Simulation summary

crystal, symmetry, case, theory, calculated band gap E_g [eV], experiment
NiAgCu2, No. 139, -, PW91, 0.0, -
Ga(NH2)F2, No. 38, -, HSE06+D3, 6.4, -
TeO2, No. 43, -, HSE06 hybrid DFT, 4.5, TeO2 (amorphous): optical gap = 3.79 eV (UV optical absorption)
fluorite-type SrCl2, Fm-3m, at 1.5 GPa, GGA-PBEsol, 5.3, SrCl2 (Fm-3m) at ambient pressure: band gap = 7.5 eV (Cl K and L2)
PtSnF8, No. 5, -, HSE06 hybrid DFT, 4.4, -
Li2SrTiO4, No. 185, -, HSE06 hybrid DFT, 5.6, -
GeAs2Te, R-3m, -, r2SCAN+rVV10, 0.0, -
CdUO4, No. 65, -, r2SCAN+rVV10, 2.2, -
TiS, P-6m2, -, GGA-PBE, 0.0, -
MgCdZn2O4, P3m1, +1.5% biaxial strain in the (11-20) plane, PBE0@PBE, 2.7, -
RbTaF6, No. 132, -, G0W0 with spin-orbit coupling, 11.2, -
MgGa2Te4, P-42m, -, DD-RSH-CAM with spin-orbit coupling, 1.5, -